Compound & Symmetry & Functional & Result & expt. \\
\hline
AuInZr & F-43m & r²SCAN shifted to the HSE06 gap & long-wavelength index of refraction 4.50; electronic part of the relative permittivity (ε_el) 20.2; optical constant n at 589 nm 5.08; threshold energy for direct absorption of 1 per micrometer 0.89 eV; calculated absorption onset relative to the band gap 0.21 eV; threshold energy for direct absorption of 10 per micrometer 1.27 eV & - \\
Ca3S2Se & Immm & r²SCAN shifted to the HSE06 gap & long-wavelength index of refraction 2.17; electronic part of the relative permittivity (ε_el) 4.70; optical constant n at 589 nm 2.26; long-wavelength refractive-index anisotropy 0.002; birefringence (λ = 589 nm) 0.002; reciprocal dispersive power 18 & - \\
Ag3O4P & C2/c & r²SCAN shifted to the HSE06 gap & long-wavelength index of refraction 2.01; electronic part of the relative permittivity (ε_el) 4.06; optical constant n at 589 nm 2.10; long-wavelength refractive-index anisotropy 0.035; birefringence (λ = 589 nm) 0.049; threshold energy for direct absorption of 1 per micrometer 2.76 eV & Ag3O4P (P-43n): refractive index 1.975 (powder, at 589 nm, grain immersion in index oils) \\
K2PbTe6Th2 & C2/m & r²SCAN+rVV10 shifted to the HSE06 gap & long-wavelength index of refraction 2.61; electronic part of the relative permittivity (ε_el) 6.84; optical constant n at 589 nm 2.95; long-wavelength refractive-index anisotropy 0.282; birefringence (λ = 589 nm) 0.465; threshold energy for direct absorption of 1 per micrometer 2.69 eV & - \\